Calculated properties

Formula	Symmetry	Case	measured	Method	Remark	Result
Ti2CrPd	P4/mmm	-	-	r2SCAN meta-GGA	-	perceptual lightness L* 77; redness (a*) 2; colour coordinate b* -1; C*ab 3
SrAu9Bi2	R-3m	-	-	r2SCAN meta-GGA	-	calculated electronic band gap 0.00 eV
CdSnO3	R-3	pressurized to 10 GPa	CdSnO3 (ilmenite, R-3) at ambient pressure: band gap = 3.07 eV	HSE06 hybrid DFT	-	calculated Eg (direct) 3.201 eV
Zn2In2O5	R3m	-	-	a fit to the RPA's screening (on r²SCAN's bands)	-	inverse screening radius 1.38 Å⁻¹
TiPt3	P63/mmc	-	TiPt3 (P-3m1): volume = 14.61 Å³/atom (diffraction)	r2SCAN meta-GGA	-	average volume per atom 15.1 Å³/atom
WSe2	P-6m2	-	-	r²SCAN and r²SCAN+rVV10	-	highest polar longitudinal optical phonon frequency 309 cm⁻¹
junction between β-(AlxGa1−x)2O3 (x = 0.375) and β-Al1.5In0.25Ga0.25O3 grown on β-Al0.75Ga1.25O3(−201)	-	-	-	a dielectric-dependent hybrid + SOC	-	conduction band offset (β-Al1.5In0.25Ga0.25O3 relative to β-Al0.75Ga1.25O3) 0.410 eV; calculated band gap of β-Al0.75Ga1.25O3 5.95 eV; calculated band gap of β-Al1.5In0.25Ga0.25O3 6.37 eV
Sc2Zn2Al	P4/mbm	-	-	r2SCAN meta-GGA	-	perceptual lightness L* 80; redness (a*) -2; colour coordinate b* 2; C*ab 3
monoclinic HfO2	P21/c	silicon–fluorine defect pair (Si_Hf–F_i)	-	r2SCAN meta-GGA	Si_Hf–F_i can rearrange into a lower defect; F_i can rearrange into a lower defect	E_bind ((Si_Hf-F_i)^-1 from Si_Hf^0 + F_i^-1, energy cost of separating the pair) 0.71 eV
Cu5NiSn2	I4/mmm	-	-	GGA-PBEsol	-	bulk modulus 142 GPa
SrAs2Se3S	P1	-	-	HSE06 hybrid DFT	-	E_mix (ref. SrAs2S4 and SrAs2Se4, both P1) -11.74 meV/atom
LiInI2	Pnma	-	-	r²SCAN+rVV10	-	magnitude of CQ(In) 62.1 MHz; highest zero-field quadrupole resonance frequency of the In nuclei 10.3 MHz
half-Heusler LiCdP	-	-	-	optB86b-vdW	-	ΔEf -0.48 eV atom⁻¹
BaCa2Bi2	P-3m1	evaluated at temperature T = 600 K	-	r²SCAN+rVV10	-	ω at 50% κph accumulation (100 nm grains) 41 cm⁻¹; ω at 90% κph accumulation (100 nm grains) 67 cm⁻¹
Mg3Te2S	Cc	+1.5% equibiaxial strain in (001), other strain components zero	-	r2SCAN meta-GGA	-	lowest Γ-point phonon frequency excluding acoustic modes (imaginary reported as negative) 49.93 cm⁻¹; mean electronic dielectric constant ε∞ 4.685; mean long-wavelength refractive index 2.164
ErPt3 on a Ge (001) substrate	-	-	-	r²SCAN with HSE06 band edges	this method failed its lab check; 4f levels left out	n-type barrier height 0.77 eV; p-type barrier height -0.12 eV
YAg2Al3	P6/mmm	-	-	r2SCAN meta-GGA	metallic, and in good metals electrons carry most of the heat	ratio of bulk modulus to shear modulus 1.59; longitudinal acoustic velocity 5.63 km s⁻¹; transverse sound velocity 3.29 km s⁻¹; average elastic wave velocity vm 3.65 km s⁻¹; Debye temperature 410 K; minimum lattice thermal conductivity 0.97 W m⁻¹ K⁻¹
InSiS3	P-31m	(10-13) face, S-terminated, with S, a half layer of Si, S, In, S and S beneath	-	r²SCAN+rVV10	-	Δz of surface S (positive away from the slab center) -0.03 Å
Cu2CdSnSe2Te2	Fmm2	-	-	GGA-PBEsol	-	average volume per atom 26.6 Å³/atom
BaSF	C2/m	-	-	HSEsol+SOC	-	lowest Γ-point phonon frequency excluding acoustic modes (imaginary reported as negative) 74.00 cm⁻¹
Mg3Au4Ga4	Immm	-	-	r2SCAN meta-GGA	-	hyperbolic bandwidth 0.00 eV; interband ε2 averaged over 800–2500 nm 49
Cs2LiAmBr6	Fm-3m	-	-	r²SCAN+rVV10 shifted to the HSE06 gap	-	coefficient of direct absorption for 589 nm light 0.00 per μm; ideal solar cell efficiency for a 0.5 μm thick absorber with direct absorption only 7.9 %
Ru (0001)/BaO-terminated cubic perovskite-structured BaTiO3 (001)	-	-	-	r²SCAN+rVV10	this method failed a lab check: a work of adhesion's change between two substrates	work of separation 0.66 J/m2; Wad (capped at 2γ_metal) 0.66 J/m2; Young contact angle θY 143 degrees
AgGaS2 (101) [I-42d]/ZnSiAs2 (101) [I-42d]	-	-	-	HSE06 hybrid DFT	this method missed its lab check	valence band offset (AgGaS2 relative to ZnSiAs2) -1.52 eV; conduction band offset (AgGaS2 relative to ZnSiAs2) -0.94 eV
ZrB12 (111) [Fm-3m]/Al4C3 (0001) [R-3m] junction	-	-	-	r²SCAN+rVV10	-	shortest interatomic distance across the interface 1.75 Å; interface dipole 1.85 eV
KGaV2O7	P21/c	-	-	r²SCAN+U	-	bulk modulus 71 GPa
Cu2NiGeSe4	C2	-	-	r2SCAN meta-GGA	-	copper 3d density of states at the Fermi energy per eV per copper atom 0.050; nickel 3d density of states at the Fermi energy per eV per nickel atom 0.33; germanium 4s density of states at the Fermi energy per eV per germanium atom 0.029; germanium 4p density of states at the Fermi energy per eV per germanium atom 0.013; selenium 4p density of states at the Fermi energy per eV per selenium atom 0.065
a-Si40N40O20	-	iron interstitial (Fe_i)	-	HSE06 hybrid DFT	this method missed its lab check in oxides; a learned potential made the glass; often inside a band	standard deviation over sites of the vertical charge transition level above the VBM, charge +1 to +2 0.61 eV
Na2LiCuO2	P42/mnm	-	-	r²SCAN shifted to the HSE06 gap	-	n(0) 1.78; electronic contribution to the dielectric constant 3.18; refractive index at a wavelength of 589 nm 1.84; static electronic birefringence 0.001; optical anisotropy Δn (589 nm) 0.004; Abbe number 20
Li2BeH4	I-42m	-	-	r2SCAN meta-GGA	-	distance to the convex hull 12 meV/atom; cohesive energy 2.67 eV atom⁻¹; D_calc 0.68 g/cm3
PdP2	C2/c	Ge on P's site, in the growth that favours it most	-	r²SCAN with HSE06 band edges	-	formation energy (charge 0, Fermi level at VBM) 1.23 eV; formation energy (charge -1, Fermi level at VBM) 1.25 eV
ZrHSeCl	R3m	-	-	r²SCAN+rVV10	-	average volume per atom 18.0 Å³/atom